Simulation summary

GGA-PBEsol run on tetragonal GeO2, -3.6% biaxial strain in the (001) plane finished: lowest optical phonon frequency at Γ (imaginary shown as negative) = 131.3 cm-1
r²SCAN run on Th2Ru3Ir3B4 [Imm2, #44] finished: maximum local magnetic moment = 0.07 μ_B, magnetic polarization J = 0.02 T, spin polarization ratio at the Fermi energy (absolute value) = 8 %
an independent-particle absorption spectrum (r2SCAN, shifted to HSE06's gap) run on CaBeB2O5 [I-4, #82], gap: HSE06, wavelength: 589, thickness: 500 finished: Abbe coefficient = 62.6
GGA-PBEsol run on RbLiSe [P4/nmm, #129] finished: ΔHf = -1.20 eV atom⁻¹
r2SCAN+rVV10 run on KBa2SbO [Cmcm] finished: magnetic moment per atom = 0.00 μB/atom
r2SCAN+rVV10 run on wurtzite-derived Mg2SbN3 [Cmc21, #36], gap: HSE06, wavelength: 589, thickness: 500 finished: calculated Kane energy EP of the lowest direct interband transition = 0.60 eV
the learned potential PET-OMATPES, at its own relaxed structure and not DFT's run on Tl3Fe3Ti2O12 [P321, #150] finished: volume V after geometry optimisation with a machine-learned force field = 12.61 A^3/atom, E_f (MLIP energies, MLIP-relaxed geometries) = -1.698 eV atom⁻¹, ΔE_MLIP vs. competing phases (all phases MLIP-relaxed) = 112 meV/atom
GGA-PBEsol run on beta-HgS [F-43m, #216] finished: cell volume per atom = 25.5 A^3/atom [experiment: volume 25.05 Å³/atom (diffraction)]
r²SCAN run on CoZnGe2 [P42/mnm, #136] finished: ρ = 7.19 g/cc, formation energy with respect to competing phases = 170 meV/atom, E_coh per atom = 3.38 eV atom⁻¹, D(EF) = 0.28 per eV per atom
PBE with spin-orbit coupling, by independent particles and with the shift to HSE06's gap, at long wavelengths run on Cs2PoI6 [Fm-3m, #225], gap: HSE06, wavelength: 589, thickness: 500 finished: static birefringence Δn (IPA, with SOC) = 0.000
PBEsol+D3(BJ) run on ordered Mg0.5Zn0.5O [P-6m2, #187], -2% biaxial strain in the (0001) plane finished: calculated Eg = 1.19 eV [experiment: Mg0.5Zn0.5O (alloy): band gap 4.5 eV (film, metastable solid solution)]
r²SCAN run on Mo2NP [P-6m2] finished: cell volume per atom = 12.1 A^3/atom
r2SCAN run on SnSe with 10^20.42 sodium dopant atoms per cubic centimetre, synthesized at 700 °C with the anion share set to 0.7 finished: log₁₀(p/cm⁻³) = 20.47, acceptor energy level = 0.00104 eV, log10 of the number of compensating elementary charges per cm³ = 17.14, dopant chemical potential relative to saturation = -0.106 eV
SevenNet-0 (machine-learned potential) run on AlSb [F-43m, #216], (110) slab, 10.9 Å film finished: γ_surf = 0.46 J/m2
r2SCAN+rVV10 run on BaSr3SbI5 [P2/m, #10] finished: magnetic moment per atom = 0.00 μB/atom
DD-RSH-CAM with spin-orbit coupling run on CsYTe2 [R-3m, #166] finished: calculated Eg = 2.04 eV
rigid-ion Morse (force field) run on BaSrZr2O6 [I-42m, #121] finished: lowest optical phonon frequency at Γ (imaginary shown as negative) = 28.70 cm-1
r2SCAN+U run on ZnFe2O4 [I-42d, #122] finished: maximum local magnetic moment = 3.74 μ_B, magnetic polarization J = 0.00 T, magnetic energy difference ΔE = E_other − EFM (lowest-energy other order) = -237 meV per magnetic atom [experiment: ZnFe2O4 (Fd-3m): ordered moment 3 μB (single crystal, for Fe, 6 K, single-crystal neutron diffraction); ZnFe2O4 (spinel, Fd-3m): saturation magnetisation 0.276 T (film, nanostructure, sputtered, annealed 300 C in air, nanocrystalline, cation-disordered, field in plane)]
r²SCAN run on Mg4Ni3O8 [I4/mmm, #139] finished: largest altermagnetic splitting between spin-up and spin-down bands = 0.29 eV, mean altermagnetic band splitting = 0.043 eV, energy of the lowest non-altermagnetic order relative to the lowest altermagnetic order = 67.0 meV per magnetic atom
r²SCAN run on WVC2 [P-6m2] finished: average DOS within approximately ±0.2 eV of the Fermi level = 0.635 states/eV per atom, mean Fermi speed = 2.654 10⁵ m/s, shear modulus (VRH average) = 200.1 GPa, polycrystalline Young's modulus (Hill) = 502.5 GPa, elastic stiffness coefficient c11 = 597.4 GPa, elastic stiffness coefficient c12 = 212.8 GPa
r²SCAN run on EuBr2 [P42/mnm, #136] finished: cell volume per atom = 38.3 A^3/atom
PET-MAD-S 1.6+D3(BJ) (machine-learned potential) run on 6H-SiC [P63mc, #186], started as P63mc finished: ΔHf = -0.36 eV atom⁻¹ [experiment: formation enthalpy -65.2 kJ/mol (6H, 298 K)]
PBE+D3 run on ordered K0.25Li0.75Br [Pm-3m, #221] finished: transverse elastic wave velocity in the polycrystal = 2.097 km/s, elastic-constant Debye temperature TD = 236.4 K
r2SCAN+rVV10 run on YbZn2Sb2 [P-3m1] finished: ρ = 7.40 g/cc, formation energy with respect to competing phases = -24 meV/atom, E_coh per atom = 2.77 eV atom⁻¹, D(EF) = 0.23 per eV per atom